formula & space group & system & functional & average volume per atom [Å³ per atom] & lab value \\
\hline
hexagonal GaTaTe$_{2}$ & P$\bar{6}$m2 & - & DFT-r2SCAN & 28.3 & - \\
monoclinic Ba$_{3}$Au$_{3}$In$_{8}$ & C2/m & - & DFT-r2SCAN & 27.2 & - \\
aluminium & - & - & DFT-HSE06 & 16.2 & volume 16.41 Å³/atom (diffraction) \\
Ta8Mo & I4/mmm & - & DFT-r2SCAN & 17.7 & - \\
monoclinic Sr$_{3}$Zn$_{2}$Ge$_{2}$ & C2/m & - & DFT-r2SCAN & 27.2 & - \\
monoclinic Y$_{2}$AlN & C2/m & - & PET-OMat-S (machine-learned potential) & 20.2 & - \\
triclinic C$_{17}$H$_{15}$ClO$_{3}$S & P$\bar{1}$ & - & r2SCAN+rVV10 & 9.6 & - \\
orthorhombic Ba$_{2}$Mg$_{4}$CoPt & Amm2 & 1 + 1 superlattice & MACE-MPA-0 (machine-learned potential) & 26.9 & - \\
monoclinic Cd$_{2}$Hg$_{2}$SeS$_{2}$Te & Pm & +2% uniaxial strain along [010] & DFT-PBEsol & 28.2 & - \\
Cs3H2F & Fmmm & - & DFT-PBEsol & 28.7 & - \\
La3Cu4In4 & I-43m & - & DFT-PBEsol & 22.2 & - \\
orthorhombic CaYO(BO$_{3}$) & Pnma & - & DFT-r2SCAN & 12.8 & - \\
rock-salt thallium monochloride & Fm$\bar{3}$m & - & GAM & 36.1 & TlCl (Pm-3m): volume 29.68 Å³/atom (diffraction) \\
CsRbTlCl3 & P21/m & - & r2SCAN+rVV10 & 36.0 & - \\
tetragonal Mg$_{3}$CdS$_{4}$ & P$\bar{4}$m2 & - & DFT-r2SCAN & 23.3 & - \\
triclinic Li$_{2}$Fe$_{2}$O(PO$_{4}$)$_{2}$F & P1 & - & r2SCAN+U & 10.7 & - \\